Crystal	Space group	System	Method	Result	experiment
HgBa2Ge2	Cmmm, orthorhombic	-	DFT-r2SCAN	hyperbolic bandwidth 0.39 eV; chroma 3; lightness L* 71; a* -2; CIELAB yellow-blue coordinate b* 3; smallest principal plasma frequency ħω_p 2.06 eV	-
V2CsO5	Pna2_1, orthorhombic	-	r2SCAN+U	theoretical band-gap energy 1.06 eV	-
ScGeSi	Cmcm, orthorhombic	-	DFT-PBEsol	average volume per atom 17.1 A^3/atom	-
Ni10Mn5Y3	P6mm, hexagonal	-	r2SCAN+rVV10	density ρ 7.29 g/cc; energy relative to competing phases 128 meV atom⁻¹; cohesive energy per atom 4.61 eV atom⁻¹; N(E_F) 0.71 per eV per atom	-
SnPd2Th2	Cmmm, orthorhombic	-	DFT-PBEsol	average volume per atom 23.3 A^3/atom	-
CdTe	-	at 8 GPa	DFT-PBEsol	lattice parameter along the a axis 6.182 angstrom; density ρ 6.748 g/cc; mean nearest-neighbour (NN) spacing 2.677 angstrom; distance from cadmium to the closest atom in its first coordination shell 2.677 angstrom; distance from cadmium to the furthest atom in its first coordination sphere 2.677 angstrom; change in cell volume -12.77 %	CdTe (F-43m) at ambient pressure: density = 5.9 g/cm³ (298 K); CdTe (zincblende (B3), F-43m) at ambient pressure: a = 6.44 Å
LaMnI	P-3m1	-	r2SCAN+rVV10	density ρ 5.49 g/cc; energy relative to competing phases 92 meV atom⁻¹; cohesive energy per atom 3.82 eV atom⁻¹; N(E_F) 0.54 per eV per atom	-
LiTlF4	Cmmm	-	DFT-HSE06	theoretical direct band gap 5.09 eV	-
NiLa4N	Cmcm, orthorhombic	-	DFT-r2SCAN	magnetization M 0.00 μ_B/atom	-
AlN	-	-	PET-OMAD-S+D3(BJ) (machine-learned potential)	direction-averaged lattice contribution to the thermal conductivity at 300 K 332.9 W/mK; lattice contribution to the thermal conductivity normal to the c axis at 300 K 346.2 W/mK; κ_L,c(300 K) 306.5 W/mK; isotopically pure lattice thermal conductivity κ_pure at 300 K, averaged over x, y and z 333.4 W/mK	thermal conductivity = 180 W/(m K) (ceramic, sintered), thermal conductivity = 2.85 W/(cm K) (2H), thermal conductivity = 285 W/(m K) (300 K)
LiScGe2O6	Pmn21	-	DFT-HSE06	theoretical band-gap energy 5.10 eV	-
Ru2FeTa	Fm-3m, cubic	-	DFT-r2SCAN	E_f -0.31 eV atom⁻¹	-
B19 WIr	Pmma	-	DFT-r2SCAN	magnetization M 0.00 μ_B/atom	-
RhCaKH6	F-43m, cubic	-	DFT (LDA)	density ρ 3.16 g/cc	-
ZnBe4O5	I-4m2	-	DFT-r2SCAN	density ρ 3.92 g/cc; cohesive energy per atom 5.73 eV atom⁻¹	-
IrV3C	Pm-3m, cubic	-	DFT-r2SCAN	modulus of rigidity 58 GPa; Young's modulus E 162 GPa	-
AgI	Cm	-	r2SCAN with spin-orbit coupling	overall weight of one spin axis in the CB-edge spin texture with the r2SCAN meta-GGA 56 %; r2SCAN VBM valley splitting 0.000 meV	-
MnNb3	Pm-3n, cubic	-	DFT-PBE	average volume per atom 16.7 A^3/atom	-
InRb2Br5	I4mm, tetragonal	-	HSEsol	magnetization M 0.00 μ_B/atom	-
hcp Cd	-	-	MACE-MPA-0 (machine-learned potential)	bulk modulus B_0 34 GPa	bulk modulus = 46.7 GPa (300 K)
ReBe2N3	P6_3/mmc, hexagonal	-	DFT-r2SCAN	density ρ 8.26 g/cc; energy relative to competing phases -178 meV atom⁻¹; cohesive energy per atom 5.80 eV atom⁻¹	-
Sn2HfSiO8	P-1, triclinic	-	DFT-PBE	E_f -2.14 eV atom⁻¹	-
ZrHfAs	I4/mmm, tetragonal	-	DFT-r2SCAN	density ρ 9.80 g/cc; energy relative to competing phases 62 meV atom⁻¹; cohesive energy per atom 5.90 eV atom⁻¹; N(E_F) 0.50 per eV per atom	-
Zr2Si	I4/mcm, tetragonal	-	MACE-MPA-0 (machine-learned potential)	average volume per atom 19.3 A^3/atom	volume = 19.39 Å³/atom (diffraction)